Simulation summary

Within HSE06 + spin-orbit coupling, ordered MoTe0.5SeS0.5 (space group P3m1, No. 156) is found to have an a-axis Seebeck coefficient αa (undoped, T = 300 K) of 20 μV/K, an a-axis Seebeck coefficient αa (undoped, T = 600 K) of 16 μV/K and an a-axis Seebeck coefficient αa (undoped, T = 900 K) of 8 μV/K.
ScMg3Zr3 (space group P63/m) was studied in r²SCAN, where its ħω_p (intraband, unscreened) equals 2.12 eV, its lowest principal unscreened plasma frequency equals 1.86 eV, its energy of the lowest plasmon mode equals 13.21 eV, its −ε1/ε2 at 633 nm equals 0.02, its fraction of incident sunlight absorbed by an opaque specimen equals 40 % and its visible light transmittance of a 10 nm film equals 20 %.
Within r²SCAN, TaPt2 (space group Cmcm, No. 63) is found to have an avg. Bader vol. (Ta) of 12.0 Å³ and an avg. Bader vol. (Pt) of 18.2 Å³.
Within GGA-PBEsol, GaAlSTe2 (space group Cc, No. 9) is found to have an electron effective mass m* of 0.36 m₀.
Within r²SCAN, the (010) surface of Sr2RhF8 (space group C2/m) (ending in 2 F over Sr2RhF4) is found to have a Δz of surface F (positive away from the slab center) of -0.09 angstrom.
Within r2SCAN+rVV10, a film of YTaO4(001) [P2/c] on CdF2(110) [Fm-3m] is found to have an ideal work of separation of 1.41 J m-2, a minimum atom–atom distance between film and substrate of 2.11 angstrom and an interface dipole potential step ΔV of 1.63 eV.
Within r²SCAN, Zn2(SO3)(SO4) (space group P-1) is found to have a bulk modulus divided by modulus of rigidity of 2.65, a longitudinal wave speed cL of 5.25 km/s, a transverse sound velocity of 2.63 km/s, a vm of 2.95 km/s, a TD of 379 K and a theoretical minimum κL of 1.1 W/(m·K).
Cu(C2SO4F3)2·4H2O (space group P-1, No. 2) was studied in r2SCAN+rVV10, where its volume per atom equals 10.4 Å3/atom. When Cu(C2SO4F3)2·4H2O (P-1) is measured, the volume is 11.55 Å³/atom (293 K, diffraction).
Within r2SCAN+rVV10, C20H30N8O8 (space group P-1) is found to have an energy above the ground-state hull of 277 meV per atom, an E_coh of 4.57 eV/atom and a crystallographic density Dx of 1.44 g/cm³.
Within HSE, the (110) face of Ba3VO5 (space group I4/mcm, No. 140) (2 O termination above Ba2V2O4, from the bulk band edges) is found to have a surface EA of 1.88 eV.
C7H7IO2 (space group P21) was studied in r2SCAN+rVV10, where its volume per atom equals 10.7 Å3/atom. When C7H7IO2 (P21) is measured, the volume is 11.29 Å³/atom (100 K, diffraction).
Within r²SCAN, Sr2NiPt (space group Amm2, No. 38) is found to have a mean net atomic charge of Sr from Bader analysis of 1.28 e, a mean net atomic charge of Ni from Bader analysis of -0.85 e and a mean net atomic charge of Pt from Bader analysis of -1.71 e.